Simulation summary

According to HSE06, Sr6ZrO8 [Fm-3m] has a calculated minimum direct band gap of 5.32 eV.

According to r2SCAN, MgIrBi [F-43m] has a bare conduction-electron plasma energy Ep of 5.63 eV, a lowest plasmon excitation energy of 14.34 eV, a localized surface plasmon resonance quality factor −ε1/ε2 at 633 nm of 0.22, an αs (opaque sample) of 41 %, a T_lum (film thickness 10 nm) of 32 % and an average interband contribution to Im(ε) in the 800–2500 nm range of 21.

According to MACE-MPA-0 (machine-learned potential), LaNi2SbC [Cmcm] has a lowest zone-center optical phonon frequency (negative if imaginary) of 53.24 1/cm.

According to r2SCAN, CaAl11 [I41/amd] has a plasma frequency of 5.96 eV, an rms band velocity at the Fermi level of 7.68 ×10⁵ m/s, a ρλ of 11.4 ×10⁻¹⁶ Ω m², a ħω_p,min of 5.51 eV, a max. plasma freq. of 6.78 eV and a best-axis ρλ of 9.19 ×10⁻¹⁶ Ω m².

According to r2SCAN+rVV10, P-4m2 InGaP2(001) [zincblende (100)] with a F-43m BeTe(100) overlayer, coincidence cell 4 has a distance between the closest film and substrate atoms of 2.18 Å.

At the r2SCAN level, HfNbCAs [P63mc] shows an average interband contribution to Im(ε) in the 800–2500 nm range of 38.

At the HSE06 level, YCoSi2 [Cmcm] shows a calculated band-gap energy of 0.00 eV.

According to r2SCAN, Hf2FeNi [P4/mmm] has a net spin moment of 0.24 μB/atom.

According to r2SCAN, Zr2VPt9 [P4/mmm] has an occupation n_4d per Zr atom of 2.9, a zirconium 4d band centre (filled states only, Fermi level at zero) of -3.97 eV, an occupation n_3d per V atom of 3.7, a vanadium 3d band centre (filled states only, Fermi level at zero) of -2.14 eV, an occupation n_5d per Pt atom of 9.0 and a platinum 5d band centre (filled states only, Fermi level at zero) of -3.76 eV.

At the r2SCAN level, Ni3Sb [P63/mmc] shows a D(E) averaged from about 0.4 eV below to about 0.4 eV above EF of 0.763 states/eV per atom and a maximum zone-centre phonon frequency ω_max of the modelled cell of 260.3 1/cm.

At the r2SCAN level, AuScO3 [Cmmm] shows a formation energy per atom of -1.96 eV atom⁻¹.

At the r2SCAN+rVV10 level, C14H20CoN18S2 [P-1] shows an average Bader volume of Co of 9.2 Å³, an average Bader volume of C of 8.6 Å³, an average Bader volume of N of 12.8 Å³, an average Bader volume of H of 6.1 Å³ and an average Bader volume of S of 33.2 Å³.

According to HSE06, Sc2InY2N5 [I4mm] has a volume per atom of 12.9 Å³ per atom.

According to HSE06, L12 Au3Cu (-1% equibiaxial strain in (110)) (remark: doubtful: the k-mesh, or the interpolation on it, may be too coarse) has a D(E) averaged from about 0.2 eV below to about 0.2 eV above EF of 0.271 states/eV per atom and a Fermi-surface average of vF of 9.848 10⁵ m/s.

According to r2SCAN, SnGe3O8 [Immm] has a Fröhlich α for holes of 2.7 and an electron polaron coupling constant α of 1.1.

At the r2SCAN+rVV10 level, I4/mcm TlInSe2(100) with a Fm-3m Au(111) overlayer, coincidence cell 3 (remark: this method failed a lab check: work of separation) shows a W_sep of 0.764 J/m².

At the HSE06 level, FeS2O6 [P-1] shows a calculated band-gap energy of 3.81 eV.

According to r2SCAN+U, YAgNiF6 [P-31c] has an electron effective mass for density of states calculations of 0.58 m_e, an effective conduction band density of states (300 K) of 1.1e+19 per cm³, a gap to the next-higher conduction band in the same spin channel of 0.71 eV, an effective mass of holes of 22 m_e, a density-of-states mass md* for holes of 23 m_e and an effective density of states for holes at T = 300 K of 2.8e+21 per cm³.

At the HSE06 level, a (1 0 0)-oriented surface of BaTa2O6 [Pbam] (O-terminated, with O and O beneath, from the bulk band edges) shows a surface ionization potential of 7.12 eV.

According to PET-MAD-S 1.6 (machine-learned potential), Tl3OAt [P63/mmc] has an arithmetic mean of the Voigt and Reuss shear moduli of 11.27 GPa, a modulus of elasticity (Hill average) of 27.79 GPa, a second-order elastic constant C11 of 30.29 GPa, a second-order elastic constant C12 of 11.09 GPa, a second-order elastic constant C13 of 6.79 GPa and a second-order elastic constant C33 of 47.73 GPa.

At the r2SCAN level, La2Fe2GaGe2Si [P1] shows a G of 59 GPa and a Young modulus of 145 GPa.

At the r2SCAN+SOC level, PdS2 [C2/m] (remark: The undoped crystal's own electrons and holes change the coefficient by 10 μV/K or more up to 10¹⁹ per cm³ at 300 K, up to 10²⁰ at 600 K and up to 10²⁰ at 900 K, and the second set's often at heavier doping and lower temperature too. Those values, of which some even have their sign reversed, hang on the gap, and on giving electrons and holes the same relaxation time. r2SCAN usually makes a gap too narrow. HSE06 gives these bands a gap of 0.84 eV) shows an undoped Seebeck coefficient at 300 K in the density-of-states scattering model of -181 μV/K, an undoped Seebeck coefficient at 600 K in the density-of-states scattering model of -60 μV/K and an undoped Seebeck coefficient at 900 K in the density-of-states scattering model of -26 μV/K.

At the RPBE, Reuss's bound, as under hydrostatic pressure level, EuPO4 [P21/c] shows a bulk elastic modulus of 70 GPa. As measured, EuPO4 (P21/c) has a bulk modulus of 127 GPa (polycrystal).

At the r2SCAN level, MgFeW2N4 [P21/m] shows a plasma frequency of 1.32 eV, an rms band velocity at the Fermi level of 2.87 ×10⁵ m/s, a ρλ of 85.9 ×10⁻¹⁶ Ω m², a ħω_p,min of 0.50 eV, a max. plasma freq. of 1.70 eV and a best-axis ρλ of 51.5 ×10⁻¹⁶ Ω m².

According to r2SCAN+rVV10, Ba2GaTiSe5 [Cmc21] has an electron mass parallel to the a-axis of 0.21 m_e, an effective mass of electrons along the crystallographic c axis of 0.42 m_e and an electron effective mass me* along the b direction of 0.94 m_e.

At the LDA level, olivine-type Cd2GeO4 shows a formation energy per atom of -1.61 eV atom⁻¹.

At the PBEsol level, cubic Gd2O3 (remark: without LO-TO splitting) shows an ω_max(Γ) of 557 1/cm. When it is measured, the highest zone-centre phonon is 569 cm⁻¹ (powder, Raman).

According to r2SCAN+rVV10, C20H12N2O4Pb [P-1] has a formation energy relative to the convex hull of 181 meV/atom, an E_coh of 5.50 eV atom⁻¹, a calculated density of 2.21 g/cc and a formation enthalpy with spin-orbit coupling of -0.203 eV atom⁻¹.

According to r2SCAN, HfZrPd2 [P4/mmm] has an interband contribution to ε2 at 0.5 eV of 52, an interband contribution to ε2 at 0.75 eV of 44, an interband contribution to ε2 at 1 eV of 21, an interband contribution to ε2 at 1.25 eV of 14, an interband contribution to ε2 at 1.5 eV of 15 and an interband contribution to ε2 at 2 eV of 8.5.

According to r2SCAN, Fe3InSn5 [P6/mmm] has an occupation n_5s per Sn atom of 1.5, a tin 5s band centre (filled states only, Fermi level at zero) of -7.33 eV, an occupation n_5p per Sn atom of 2.7 and a tin 5p band centre (filled states only, Fermi level at zero) of -3.26 eV.

According to r2SCAN, LaPt4Au [F-43m] has a formation energy per atom of -0.78 eV atom⁻¹.

At the r2SCAN level, Nb3Mn8Al [Cm] shows a PDOS(EF) of niobium 4d orbitals per eV per atom of Nb of 0.88, a PDOS(EF) of manganese 3d orbitals per eV per atom of Mn of 0.57 and a PDOS(EF) of aluminum 3p orbitals per eV per atom of Al of 0.17.